compound, source, conventional cell volume [Å³]
"Hf2SnN (P63/mmc, Z = 2)", measured, 134.9
"ZnO (wurtzite, P63mc, 4 atoms per cell)", measured, 47.09
"BaTiSe3 (2H-BaNiO3 type, P63/mmc, 10 atoms per cell)", measured, 260
"Li (Im-3m, 2 atoms per cell, 98 K)", measured, 42.14